Calculated properties

LaAlH6 (space group R-3m); r2SCAN meta-GGA; heat of formation -0.33 eV/atom
hcp Cd (space group P63/mmc); r2SCAN meta-GGA; phonon contribution to the basal-plane electrical resistivity at 300 K 9.342 μΩ·cm; phonon contribution to the c-axis resistivity at 300 K 13.46 μΩ·cm; λe-ph 0.596; electron mean free path at 300 K 12.88 nm; vs measured: resistivity = 6.82 μΩ cm (in the basal plane, 293 K), resistivity = 7.79 μΩ cm (hcp, along c, 298 K), electron–phonon coupling constant = 0.4 (empirical, from tunnelling, Tc and specific heat)
PbBrI (space group R3m), two-dimensional crystal, 3 monolayers; r2SCAN+rVV10; cleavage energy 0.18 J/m2
MoSi2-type Ti2Zn (space group I4/mmm); DFT (PBE); heat of formation -0.16 eV/atom
Rb2CaSnPo4 (space group P2/m); HSE06 hybrid DFT; calculated band gap 0.00 eV
(110)-oriented ZrTc2Sb surface (space group Fm-3m); RPBE (remark: on (110), nearest to Zr); RPBE dissociative adsorption energy of N2 (adjacent fragments) -0.44 eV
La2Rh3Ir2B4 (space group Fmmm); r2SCAN meta-GGA; magnetic moment 0.00 Bohr magnetons per atom
Bi2CuO2I3 (space group P21/m); r2SCAN+rVV10; volume 25.7 A^3/atom
AlB2-type NbB2 (space group P6/mmm); DFT (PBEsol); average DOS within approximately ±0.4 eV of the Fermi level 0.331 states/eV per atom; Hill shear modulus 219.9 GPa; VRH-averaged elastic modulus E 531.4 GPa; single-crystal elastic constant C11 622.1 GPa; single-crystal elastic constant C12 120.3 GPa; single-crystal elastic constant C13 196.3 GPa; vs measured: Young's modulus = 539 GPa (powder)
Ni3Al4 (space group P4/mmm); r2SCAN meta-GGA; density ρ 5.15 g/cm³; signed distance to the hull of all other phases (positive above) 73 meV atom⁻¹; atomization energy per atom 4.63 eV/atom; DOS(EF) 0.41 per eV per atom
Li2BeSiS4 (space group I-4); r2SCAN meta-GGA; heat of formation -1.22 eV/atom
Ca2BN5 (space group R-3m); DFT (PBE); calculated band gap 2.77 eV
NaBeSb (space group P63/mmc); HSE06 hybrid DFT; heat of formation -0.27 eV/atom
GaB5Sb3As3 (space group Cm); MACE-MPA-0 (machine-learned potential); heat of formation 0.26 eV/atom
InSBr (space group P3m1); r2SCAN+rVV10; calculated energy gap of a single layer in vacuum 2.97 eV
SrCa2Tl3 (space group P4/mmm); r2SCAN meta-GGA; solar absorption efficiency of a flat surface 27 %; LSPR quality factor −ε′/ε″ (λ = 300 nm) 0.40; reflectance R at λ = 300 nm 39 %; T_vis (daylight, 10 nm thick film) 51 %
CaGe2 (space group P-3m1); DFT (PBEsol); bulk modulus B 54 GPa
orthorhombic PtSi; optB88-vdW; average DOS within approximately ±0.2 eV of the Fermi level 0.229 states/eV per atom
GeBi2Te4 (space group R3m), two-dimensional crystal, 1-layer-thick film; r2SCAN+rVV10; cleavage energy 0.32 J/m2
PtNiSi4 (space group R-3m), in the CoNiSi4 lattice; DFT (PBEsol); average DOS within approximately ±0.2 eV of the Fermi level 0.283 states/eV per atom
LiBa2AgAs2 (space group P-6m2); r2SCAN+rVV10; volume 27.1 A^3/atom
Y2MgZn2 (space group P4/mbm); r2SCAN meta-GGA; heat of formation -0.34 eV/atom
δ-WN (space group P-6m2); DFT (PBEsol); density ρ 16.26 g/cm³; mean distance to the closest neighbouring atom 2.185 Å; cell parameter a 2.845 Å; c lattice constant 2.882 Å; average N-site bond length (6 nearest neighbors) 2.185 Å; vs measured: density = 15940 kg/m³, or 15.94 g/cm³ (hexagonal), a = 2.893, c = 2.826 Å (hexagonal, WC type (Bh), possibly oxygen-containing)
Na2B4O6(C2O4) (space group Pm); r2SCAN meta-GGA; calculated smallest direct gap 4.11 eV
BaPt2Ge2 (space group P4/nmm); r2SCAN+rVV10, for the best-conducting or the mean polarisation (remark: above a zero of ε1 at 3.26 eV that is too damped to count); lowest plasmon energy (best-conducting or mean polarization) 12.66 eV
NaLaS2 (space group C2); r2SCAN meta-GGA; density ρ 3.69 g/cm³; signed distance to the hull of all other phases (positive above) -57 meV atom⁻¹; atomization energy per atom 4.86 eV/atom
Li2BaO2 (space group C2/c); r2SCAN meta-GGA; heat of formation -2.22 eV/atom
TaW2N3 (space group P-62m); r2SCAN meta-GGA; lowest q = 0 optical phonon frequency ν_opt (minus sign if imaginary) 118.2 cm⁻¹; phonon contribution to the basal-plane electrical resistivity at 300 K 25.52 μΩ·cm; phonon contribution to the c-axis resistivity at 300 K 25.19 μΩ·cm; λe-ph 0.973; electron mean free path at 300 K 3.293 nm
AcIrB (space group Cmce); DFT (PBE); minimum plasma frequency over all directions 2.03 eV; plasma frequency maximized over polarization directions 2.35 eV; rms Fermi velocity 3.11 10⁵ m/s; resistivity–MFP product 34.9 10⁻¹⁶ Ω m²; resistivity–mean free path product along the most favorable axis 28.3 10⁻¹⁶ Ω m²; ρλ figure of merit along the least favorable axis 40.3 10⁻¹⁶ Ω m²
Rb2BeTiO4 (space group Cc); r2SCAN+rVV10; density ρ 4.07 g/cm³; signed distance to the hull of all other phases (positive above) 41 meV atom⁻¹; atomization energy per atom 5.46 eV/atom
Ac2NiO4 (space group P4/nmm); r2SCAN+U+rVV10; volume 15.3 A^3/atom
TlCoCl3 (space group P63/mmc); r2SCAN+U; largest atomic magnetic moment 2.66 μ_B; magnetization 0.00 T; energy advantage of parallel spin alignment over the best alternative arrangement -9.2 meV per magnetic atom